Computed values

r2SCAN meta-GGA run on cubic ZnPtCoHf (F4̄3m) finished: largest sphere-integrated spin magnetic moment = 1.58 μB
r2SCAN+U run on Na2CaNpBr8 (P2/m) finished: largest sphere-integrated spin magnetic moment = 2.99 μB
r2SCAN+U run on monoclinic Mn₃LaSr₂O₉ (C2/c) finished: largest sphere-integrated spin magnetic moment = 3.00 μB, total energy of the lowest non-AM ordering minus that of the lowest AM ordering = -60 meV per magnetic atom
r2SCAN+rVV10 run on monoclinic manganese bismuth selenide (Bi₂MnSe₄) (C2/m) finished: largest sphere-integrated spin magnetic moment = 4.38 μB; vs experiment: ordered moment 3.45 μB (single crystal, for Mn, 4.2 K, single-crystal neutron diffraction)